Compound & Symmetry & System & Method & Remark & Highest optical phonon frequency at Γ [1/cm] & experiment \\
\hline
AgCuZnSiSe4 & I-4 & - & LDA & without LO-TO splitting & 399 & - \\
La$_3$AlCrS$_7$ & #4 & - & r2SCAN & without LO-TO splitting & 479 & - \\
Sr$_4$Zn & #221 & at the lattice parameters of Sr$_4$Ag & HSE06 & without LO-TO splitting & 148 & - \\
InVO$_4$ & #63 & uniaxially strained by +1.6% along [100], zero transverse strain & r2SCAN & without LO-TO splitting & 941 & unstrained InVO4 (Cmcm): highest zone-centre phonon 918 cm⁻¹ (Raman) \\
VSe$_2$ & #160 & - & HSE06+D3(BJ) & without LO-TO splitting & 387 & - \\
RbNaOsO$_4$ & #82 & - & PBEsol & without LO-TO splitting & 889 & - \\
IrPd & #187 & - & PBEsol & without LO-TO splitting & 217 & - \\
C$_4$H$_7$I$_2$NS$_2$ & #9 & pressurized to 5 GPa & rVV10 & without LO-TO splitting & 3151 & - \\